r²SCAN+U gives Tl2WF7 (space group Cc, No. 9) an atomic volume of 16.8 Å^3/atom.

PET-OMat-S (machine-learned potential) gives TaCo6Ti5 (space group Cmmm, No. 65) an atomic volume of 13.5 Å^3/atom.

PBEsol gives GaSe (gallium selenide) (space group I4/mmm, No. 139) an atomic volume of 19.9 Å^3/atom. When GaSe (P63/mmc) is measured, the volume is 24.13 Å³/atom (diffraction).

r2SCAN gives BaSrMg5Au5 (space group Pmmm, No. 47) an atomic volume of 23.0 Å^3/atom.

r²SCAN+D3(BJ) gives α-tetrathiafulvalene (C6H4S4) an atomic volume of 13.6 Å^3/atom. Measurements on C6H4S4 (P21/c) find a volume of 13.85 Å³/atom (98 K, diffraction).

r²SCAN+D4 gives Nb2Te (space group P4/nmm, No. 129) an atomic volume of 21.8 Å^3/atom.

r2SCAN predicts that Yb2(SeO4)3 (space group P2_1/c, No. 14) has an atomic volume of 16.8 Å^3/atom. Experimentally, it has a volume of 16.63 Å³/atom (diffraction).

r2SCAN predicts that Ag2ZnSiSe4 (space group I-4, No. 82) has an atomic volume of 24.1 Å^3/atom.

r²SCAN+rVV10 predicts that KSrBr3 (space group R-3, No. 148) has an atomic volume of 38.2 Å^3/atom.

PBEsol predicts that Fe2PtAu3Ir2 (space group Pmmm) (+1.6% biaxial strain in the (010) plane) has an atomic volume of 15.0 Å^3/atom.

HSE06 predicts that Ba24MnVW6O48 (space group Fm-3m, No. 225) (NSP calculation) has an atomic volume of 17.0 Å^3/atom.

HSE06 predicts that BaSr3Cu2Si4O14 (space group Cm) has an atomic volume of 14.3 Å^3/atom.

PET-OMat-S+D3(BJ) (machine-learned potential) gives Zn2SnGeN4 (space group I-4, No. 82) (uniaxial [001] strain of -0.5%) an atomic volume of 12.5 Å^3/atom.

PET-MAD-S 1.6 (machine-learned potential) gives Al2AsSb (space group P3m1, No. 156) (-3.6% equibiaxial strain in (10-10)) an atomic volume of 25.0 Å^3/atom.

SevenNet-l3i5 (machine-learned potential) predicts that LaZrCo2Si2 (space group P-3m1) has an atomic volume of 17.7 Å^3/atom.

PET-OMat-S (machine-learned potential) predicts that Cr3Hf2Ta3C8 (space group P2/m, No. 10) (uniaxial [001] strain of +4.5%) has an atomic volume of 10.9 Å^3/atom.

PET-OMAD-S (machine-learned potential) predicts that CaSrSb (space group I4/mmm, No. 139) has an atomic volume of 33.3 Å^3/atom.

PBEsol gives Ce2Se2BrCl (space group P-4m2, No. 115) (uniaxial [001] strain of -2%) an atomic volume of 24.0 Å^3/atom.

revTPSS gives Ba3P3O10Cl (space group Pca21) an atomic volume of 16.8 Å^3/atom. As measured, it has a volume of 16.64 Å³/atom (293 K, diffraction).

PBEsol predicts that Ge7S2SeTe4 (space group R3m, No. 160) has an atomic volume of 23.5 Å^3/atom.

PBEsol gives thortveitite-type indium germanate (space group C2/m, No. 12) (-1.2% equibiaxial strain in (100)) an atomic volume of 12.9 Å^3/atom. Measurements on unstrained In2Ge2O7 (C2/m) find a volume of 12.54 Å³/atom (diffraction).

r2SCAN predicts that Ca2MoCu (space group P4/nmm, No. 129) has an atomic volume of 25.0 Å^3/atom.

PBEsol predicts that HfSiSe (hafnium silicon selenide) (space group P4/nmm, No. 129) (+2% equibiaxial strain in (100)) has an atomic volume of 18.0 Å^3/atom. Experiment gives unstrained HfSiSe (P4/nmm) a volume of 18.27 Å³/atom (diffraction).

OFR2 gives Zr5Si (space group R32, No. 155) an atomic volume of 21.0 Å^3/atom.

BLYP gives ZrRhSb (space group F-43m, No. 216) an atomic volume of 22.3 Å^3/atom.

r2SCAN gives BaZrNbSe5 (space group P-1, No. 2) an atomic volume of 29.3 Å^3/atom.

r2SCAN gives NiRh5Pt4 (space group P4/mmm, No. 123) an atomic volume of 14.1 Å^3/atom.

r²SCAN+rVV10 predicts that Ca4SbBr5 (space group I4_1/amd, No. 141) has an atomic volume of 32.3 Å^3/atom.

r2SCAN gives BaAc2Al2TiO9 (space group P3m1, No. 156) an atomic volume of 11.9 Å^3/atom.

PBEsol predicts that NaGaCl3Br (space group Cm) (Cm order with 50% unlike pairs) has an atomic volume of 29.3 Å^3/atom.

r2SCAN predicts that Hf8Co4As3P (space group Cm) has an atomic volume of 16.8 Å^3/atom.

r2SCAN gives FrZnF4 (space group I4/mcm, No. 140) an atomic volume of 17.0 Å^3/atom.